NaPrTiO4 (P4/nmm, Z = 2) | experimental | unit cell volume 183.8 Å³, or 13.13 Å³ per atom
MnH4C6N2Cl2 (Pnma, 60 atoms per cell, 298 K, diffraction) | experimental | unit cell volume 883 Å³, or 14.72 Å³ per atom
SiO2 (β-cristobalite, Fd-3m, 24 atoms per cell, 814 K, X-ray diffraction) | experimental | unit cell volume 364.5 Å³, or 15.19 Å³ per atom
SrLaCuS3 (Ba2MnS3 type, orthorhombic, Pnma, Z = 4, single crystal, 300 K, Pnma setting, single-crystal XRD) | experimental | unit cell volume 533.9 Å³, or 22.24 Å³ per atom
Sr2MnH6O6 (P21/c, Z = 2, 298 K, diffraction) | experimental | unit cell volume 289.5 Å³, or 9.65 Å³ per atom
CdSnAs2 (chalcopyrite, I-42d, 16 atoms per cell, x-ray diffraction) | experimental | unit cell volume 442.6 Å³, or 27.66 Å³ per atom
CoAs3 (Im-3, 32 atoms per cell, diffraction) | experimental | unit cell volume 552.5 Å³, or 17.26 Å³ per atom
PrCd (Pm-3m, 2 atoms per cell, powder X-ray diffraction) | experimental | unit cell volume 56.36 Å³, or 28.18 Å³ per atom
Mg2SiO4 (γ (spinel), Fd-3m, Z = 8) | experimental | unit cell volume 523.6 Å³, or 9.35 Å³ per atom
K2Mn2P2O7F2 (Pbcn, 60 atoms per cell, diffraction) | experimental | unit cell volume 831.2 Å³, or 13.85 Å³ per atom
C22H12N2O2S (P-1, 78 atoms per cell, 173 K, diffraction) | experimental | unit cell volume 796.2 Å³, or 10.21 Å³ per atom
TaSi2 (C40, P6222, 9 atoms per cell) | experimental | unit cell volume 129.8 Å³, or 14.42 Å³ per atom
LiAl5O8 (cubic primitive, P4332, 56 atoms per cell, low-temperature form, stable below 1295 C) | experimental | unit cell volume 494.4 Å³, or 8.83 Å³ per atom
MoRh2O6 (P42/mnm, Z = 2, diffraction) | experimental | unit cell volume 192.3 Å³, or 10.68 Å³ per atom
CePd5Al2 (tetragonal ZrNi2Al5-type, I4/mmm, 16 atoms per cell, powder x-ray diffraction) | experimental | unit cell volume 257.1 Å³, or 16.07 Å³ per atom
HfTe2 (hexagonal, P-3m1, 3 atoms per cell) | experimental | unit cell volume 89.99 Å³, or 30.00 Å³ per atom